Computed values

According to PBEsol, ordered Ga0.75Al0.25P (space group R3m, No. 160) has a lowest optical-branch frequency at the BZ center (negative for an imaginary mode) of 65.84 cm-1, a mean coefficient of linear thermal expansion at room temperature of 4.606 ppm/K, an in-plane (⊥ c) coefficient of linear thermal expansion at room temperature of 4.623 ppm/K, a CTE ∥ c at room temperature of 4.572 ppm/K, a Gruneisen gamma at room temperature of 0.666 and a constant-pressure heat capacity at room temperature of 43.16 J/(mol K). According to PBEsol, chalcopyrite ZnSnAs2 (space group I-42d, No. 122) has a lowest optical-branch frequency at the BZ center (negative for an imaginary mode) of 58.58 cm-1, a mean coefficient of linear thermal expansion at room temperature of 5.622 ppm/K, a Gruneisen gamma at room temperature of 0.658, a constant-pressure heat capacity at room temperature of 94.80 J/(mol K) and an entropy S at T = 298.15 K of 147.40 J/(mol K). When it is measured, the heat capacity is 96.4 J/(mol K) and the standard entropy is 163.7 J/(mol K). According to PBEsol, Pt2CuAl (space group P4/mmm, No. 123) has a lowest optical-branch frequency at the BZ center (negative for an imaginary mode) of 98.71 cm-1, a mean coefficient of linear thermal expansion at room temperature of 9.764 ppm/K, a Gruneisen gamma at room temperature of 2.267, a constant-pressure heat capacity at room temperature of 95.96 J/(mol K) and an entropy S at T = 298.15 K of 135.32 J/(mol K). According to PET-OMAD-S (machine-learned potential), AlBN2 (space group R3m, No. 160) has a lowest optical-branch frequency at the BZ center (negative for an imaginary mode) of 305.1 cm-1, a mean coefficient of linear thermal expansion at room temperature of 4.737 ppm/K, an in-plane (⊥ c) coefficient of linear thermal expansion at room temperature of 7.462 ppm/K, a CTE ∥ c at room temperature of -0.713 ppm/K, a Gruneisen gamma at room temperature of 1.317 and a constant-pressure heat capacity at room temperature of 53.04 J/(mol K). According to PBEsol, matlockite-type BaFCl (space group P4/nmm, No. 129) has a lowest optical-branch frequency at the BZ center (negative for an imaginary mode) of 80.20 cm-1, a mean coefficient of linear thermal expansion at room temperature of 21.93 ppm/K, an in-plane (⊥ c) coefficient of linear thermal expansion at room temperature of 26.00 ppm/K, a CTE ∥ c at room temperature of 13.78 ppm/K, a Gruneisen gamma at room temperature of 1.817 and a constant-pressure heat capacity at room temperature of 73.47 J/(mol K). At the PET-OMAD-S (machine-learned potential) level, trigonal Mg3Sb2 (at 3 GPa) shows a lowest optical-branch frequency at the BZ center (negative for an imaginary mode) of 83.09 cm-1, a mean coefficient of linear thermal expansion at room temperature of 17.99 ppm/K, an in-plane (⊥ c) coefficient of linear thermal expansion at room temperature of 17.11 ppm/K, a CTE ∥ c at room temperature of 19.74 ppm/K, a Gruneisen gamma at room temperature of 1.889 and a constant-pressure heat capacity at room temperature of 120.80 J/(mol K). As measured, Mg3Sb2 (P-3m1) at ambient pressure has a linear thermal expansion coefficient of 22.3 10⁻⁶/K (polycrystal, 300 to 773 K, dilatometry) and a heat capacity of 120 J/(mol K) (290 to 373 K, mean over 17-100 C). As measured, Mg3Sb2 (trigonal, CaAl2Si2-type, P-3m1) at ambient pressure has a linear thermal expansion coefficient of 18.8 10⁻⁶/K (in the basal plane, 299 to 770 K, multi-temperature synchrotron powder XRD) and a linear thermal expansion coefficient of 24.2 10⁻⁶/K (along c, 299 to 770 K, multi-temperature synchrotron powder XRD). At the PET-OMAD-S (machine-learned potential) level, matlockite-type SrFCl shows a lowest optical-branch frequency at the BZ center (negative for an imaginary mode) of 104.5 cm-1, a mean coefficient of linear thermal expansion at room temperature of 20.05 ppm/K, an in-plane (⊥ c) coefficient of linear thermal expansion at room temperature of 31.42 ppm/K, a CTE ∥ c at room temperature of -2.695 ppm/K, a Gruneisen gamma at room temperature of 1.580 and a constant-pressure heat capacity at room temperature of 71.91 J/(mol K). At the PBEsol level, ScAg2 (space group I4/mmm) shows a lowest optical-branch frequency at the BZ center (negative for an imaginary mode) of 130.0 cm-1, a mean coefficient of linear thermal expansion at room temperature of 13.48 ppm/K, an in-plane (⊥ c) coefficient of linear thermal expansion at room temperature of 12.75 ppm/K, a CTE ∥ c at room temperature of 14.95 ppm/K, a Gruneisen gamma at room temperature of 1.888 and a constant-pressure heat capacity at room temperature of 74.19 J/(mol K). According to PET-OMAD-S (machine-learned potential), KLuS2 (space group R-3m, No. 166) has a lowest optical-branch frequency at the BZ center (negative for an imaginary mode) of 92.54 cm-1, a mean coefficient of linear thermal expansion at room temperature of 7.424 ppm/K, an in-plane (⊥ c) coefficient of linear thermal expansion at room temperature of 10.27 ppm/K, a CTE ∥ c at room temperature of 1.729 ppm/K, a Gruneisen gamma at room temperature of 0.583 and a constant-pressure heat capacity at room temperature of 95.64 J/(mol K). According to PBEsol, ThCr2Si2-type LaIr2Si2 has a lowest optical-branch frequency at the BZ center (negative for an imaginary mode) of 115.4 cm-1, a mean coefficient of linear thermal expansion at room temperature of 7.088 ppm/K, a Gruneisen gamma at room temperature of 1.575, a constant-pressure heat capacity at room temperature of 114.60 J/(mol K) and an entropy S at T = 298.15 K of 148.80 J/(mol K). According to PBEsol, C54 TiSi2 has a lowest optical-branch frequency at the BZ center (negative for an imaginary mode) of 189.6 cm-1, a mean coefficient of linear thermal expansion at room temperature of 8.883 ppm/K, a Gruneisen gamma at room temperature of 1.557, a constant-pressure heat capacity at room temperature of 65.52 J/(mol K) and an entropy S at T = 298.15 K of 61.41 J/(mol K). Experimentally, it has a linear thermal expansion coefficient of 10.4 10⁻⁶/K (orthorhombic), a heat capacity of 65.5 J/(mol K) (298.15 K) and a standard entropy of 61.1 J/(mol K) (298.15 K). According to PET-OMAD-S (machine-learned potential), chalcopyrite Al0.5Ga0.5N has a lowest optical-branch frequency at the BZ center (negative for an imaginary mode) of 206.8 cm-1, a mean coefficient of linear thermal expansion at room temperature of 3.529 ppm/K, a Gruneisen gamma at room temperature of 0.784, a constant-pressure heat capacity at room temperature of 33.44 J/(mol K) and an entropy S at T = 298.15 K of 27.62 J/(mol K). According to PBEsol, NaTl-type LiZn (space group Fd-3m) has a lowest optical-branch frequency at the BZ center (negative for an imaginary mode) of 149.8 cm-1, a mean coefficient of linear thermal expansion at room temperature of 27.09 ppm/K, a Gruneisen gamma at room temperature of 1.479, a constant-pressure heat capacity at room temperature of 46.38 J/(mol K) and an entropy S at T = 298.15 K of 57.82 J/(mol K). According to PET-OMAD-S (machine-learned potential), A15 V3Sn (space group Pm-3n) has a lowest optical-branch frequency at the BZ center (negative for an imaginary mode) of 91.42 cm-1, a mean coefficient of linear thermal expansion at room temperature of 10.11 ppm/K, a Gruneisen gamma at room temperature of 1.899, a constant-pressure heat capacity at room temperature of 94.16 J/(mol K) and an entropy S at T = 298.15 K of 118.00 J/(mol K). Measurements on it find a standard entropy of 124.7 J/(mol K) (cubic, 298 K). At the PBEsol level, NbC (space group P-6m2, No. 187) shows a lowest optical-branch frequency at the BZ center (negative for an imaginary mode) of 500.2 cm-1, a mean coefficient of linear thermal expansion at room temperature of 6.554 ppm/K, an in-plane (⊥ c) coefficient of linear thermal expansion at room temperature of 6.694 ppm/K, a CTE ∥ c at room temperature of 6.274 ppm/K, a Gruneisen gamma at room temperature of 1.907 and a constant-pressure heat capacity at room temperature of 40.48 J/(mol K). Experimentally, NbC (Fm-3m) has a linear thermal expansion coefficient of 6.5 10⁻⁶/K (298 K) and a heat capacity of 36.8 J/(mol K) (298 K). Experimentally, NbC (face-centred cubic, Fm-3m) has a linear thermal expansion coefficient of 6.84 10⁻⁶/K and a linear thermal expansion coefficient of 6.5 10⁻⁶/K (293 to 1273 K). According to PBEsol, 2H-AgInO2 has a lowest optical-branch frequency at the BZ center (negative for an imaginary mode) of 28.87 cm-1, a mean coefficient of linear thermal expansion at room temperature of 6.381 ppm/K, an in-plane (⊥ c) coefficient of linear thermal expansion at room temperature of 8.220 ppm/K, a CTE ∥ c at room temperature of 2.702 ppm/K, a Gruneisen gamma at room temperature of 0.968 and a constant-pressure heat capacity at room temperature of 83.00 J/(mol K).